Calculations on V_{Ta}^0 (13-fold site) in a sheet of Ta2Se (54-atom cell, Se-rich) with r2SCAN meta-GGA yield a defect formation enthalpy ΔH_f of -0.4 eV.
With r2SCAN+rVV10 with HSE06 band edges, we obtain for a hexagonal nickel arsenide (10-10) contact to 1:2 ordered perovskite barium magnesium niobate (11-20) (remark: this method failed a lab check: a barrier's change between two metals on one substrate) an electron Schottky barrier of 0.48 eV and a hole Schottky barrier of 3.78 eV.
With r2SCAN meta-GGA, we obtain for Ti and W on each other's sites in Ti3W (Fm-3m) (charge: 0) a defect formation energy E_form of a closely spaced antisite pair of -0.18 eV.
With CCSD(T) embedded in RPA+, we obtain for oxygen diffusion via vacancies in aluminium oxide (θ-phase, q = +2) (remark: not checked against measurements) a barrier height for a single migration step of 2.54 Å (shortest jump length) of 1.90 eV.
Calculations on ZrHfMg (I4mm) with r2SCAN meta-GGA yield a ρλ figure of merit along the worst transport axis of 42.7 ×10⁻¹⁶ Ω m².
Calculations on Ca2Rh3PdGe4 (P-4m2) with r2SCAN meta-GGA yield a reflectance at 450 nm of 47 %, a reflectance at 550 nm of 56 %, a reflectance at 633 nm of 68 % and a reflectance at 650 nm of 71 %.
Calculations on Al2Ti7O15 (P-1) with HSE06 hybrid DFT yield a calculated E_gap of 0.0 eV.
Calculations on RhBa2H5 (I4mm) with r2SCAN shifted to the HSE06 gap yield a calculated onset–gap separation (E_onset − E_gap) of 0.11 eV and an absorption threshold for vertical transitions at α = 10 μm⁻¹ of 1.12 eV.
Calculations on IrPtMgO6 (P-31c) with r2SCAN meta-GGA yield a largest on-site spin moment (sphere-integrated) of 0.99 μ_B.
Calculations on CaBaRb2Cl6 (P21/c) with r2SCAN with spin–orbit coupling yield a spin-orbit-induced spin splitting in the valence band of 0.00 meV, a valence-band spin-splitting constant of 0.00 eV Å, a spin splitting Δ_CB of 0.00 meV and a spin-splitting parameter α of the conduction band of 0.00 eV Å.
Calculations on C22H16N6O10Zn (P-1) with r2SCAN+rVV10 yield a NN O–H separation of 0.98 angstrom, a NN C–H separation of 1.08 angstrom, a NN C–O separation of 1.21 angstrom, a NN O–N separation of 1.24 angstrom, a NN C–N separation of 1.32 angstrom and a first-neighbor distance r(C–C) of 1.38 angstrom.
Calculations on Ga3Ir4La2Sb (P-4m2) with r2SCAN meta-GGA yield a volume per atom of 20 A^3/atom.
Calculations on Bi2Ba2Se5 (P-3m1) with r2SCAN+rVV10 shifted to the HSE06 gap yield a calculated onset–gap separation (E_onset − E_gap) of 0.65 eV, an absorption threshold for vertical transitions at α = 10 μm⁻¹ of 2.26 eV, a direct optical absorption coefficient α at λ = 589 nm of 3.7 per μm and an ideal solar cell efficiency for a 0.5 μm thick absorber with direct absorption only of 19.6 %.
With r2SCAN meta-GGA, we obtain for FeZn7 (Fm-3m) a Fermi-level density of states of 0.28 per eV per atom.
With r2SCAN meta-GGA, we obtain for GaZn3Mg4Sr2 (P-4m2) a Fermi-level DOS projected onto Sr 4d orbitals (per eV per Sr atom) of 1.12, a Fermi-level DOS projected onto Zn 3d orbitals (per eV per Zn atom) of 0.005, a Fermi-level DOS projected onto Ga 4s orbitals (per eV per Ga atom) of 0.049 and a Fermi-level DOS projected onto Ga 4p orbitals (per eV per Ga atom) of 0.69.
Calculations on the YPt3/gallium nitride (10-10) interface with r2SCAN with HSE06 band edges (remark: this method failed its lab check) yield an electron Schottky barrier of 1.08 eV and a hole Schottky barrier of 2.07 eV.
Calculations on SnHf2Se6 (P-3m1) (+1.5% biaxial strain in the (0001) plane) with optB88-vdW yield a strain-induced change in total energy of 4.733 meV atom⁻¹ and a direction-averaged in-plane stress σ_ip (positive for tension) of 1.901 GPa.
With r2SCAN meta-GGA, we obtain for MgHe2TiF6 (Fm-3m) a calculated minimum direct energy gap of 5.165 eV.
With r2SCAN meta-GGA, we obtain for SnAlPd4La2 (P-3m1) (remark: metallic, and in good metals electrons carry most of the heat) a B/G ratio of 2.96, a longitudinal wave speed c_L of 3.97 km/s, a speed of sound (transverse waves) of 1.91 km/s, an average sound velocity of 2.15 km/s, a Θ_D of 230 K and a minimum lattice thermal conductivity of 0.56 W/(m K).
With r2SCAN with spin–orbit coupling, we obtain for δ-HgTi3 an orbital moment per Ti atom (M ∥ a) of -0.003 μ_B.
With r2SCAN+rVV10, we obtain for Y6Si2BiTe3 (C2/m) a stiffness matrix element C46 of -7.7 GPa.
With DFT (PBEsol), we obtain for Si3Ge5O16 (P1) (at 6 GPa) a volume per atom of 12 A^3/atom.
With r2SCAN meta-GGA, we obtain for Sc3NiPd2Ga3 (P-62m) a ρλ figure of merit along the worst transport axis of 18.0 ×10⁻¹⁶ Ω m².
Calculations on Ba(VO)2(PO4)2 (P21/c) with r2SCAN+U yield a NN P–O separation of 1.52 angstrom, a NN V–O separation of 1.61 angstrom and a NN Ba–O separation of 2.71 angstrom.
With r2SCAN meta-GGA, we obtain for Ca2NiIr3 (R-3m) a ΔH_f of -0.5 eV atom⁻¹.
With HSE06 hybrid DFT, we obtain for zinc gallium sulfide (P-42m) a calculated lowest direct bandgap of 3.17 eV.
Calculations on Cu2SrTe2 (I4/mmm) with HSE06 hybrid DFT yield a volume per atom of 25 A^3/atom.
Calculations on amorphous 61La2O3·39Y2O3 with r2SCAN+rVV10 (remark: a learned potential made the glass) yield a minimum thermal conductivity κ_min at 300 K from the Cahill model of 0.73 W/(m K), a high-temperature minimum thermal conductivity (Cahill model) of 0.79 W/(m K), a longitudinal speed of sound of 4.58 km/s and a transverse sound velocity of 2.30 km/s.
With r2SCAN meta-GGA, we obtain for Ga4Pt3Ca2Ge (P-4m2) an unscreened intraband plasma energy of 5.13 eV, a lowest unscreened intraband plasma energy over electric-field directions of 2.98 eV, a first (lowest) plasmon energy of 14.00 eV, a plasmonic quality factor −ε_1/ε_2 at 633 nm of 0.57, a solar absorptance α_s (opaque) of 32 % and a luminous transmittance of a 10 nm thick film of 28 %.
Calculations on Mo2MnO8 (P-1) with r2SCAN+U+rVV10 yield an average phonon frequency of the Mn atoms of 336 1/cm, an average phonon frequency of the Mo atoms of 275 1/cm and an average phonon frequency of the O atoms of 471 1/cm.
Calculations on C18H24N2O4 (P-1) with r2SCAN+rVV10 yield a volume per atom of 8 A^3/atom. When C18H24N2O4 (P-1) is measured, the volume is 9.02 Å³/atom (93 K, diffraction).
With DD-RSH-CAM, we obtain for Ga on Zn's site in defect chalcopyrite ZnGa2Se4 (I-4) (remark: further charges may be stable) a trap level E_t − E_v (+1/-1) of 2.84 eV and a trap depth E_c − E_t (+1/-1) of 0.15 eV.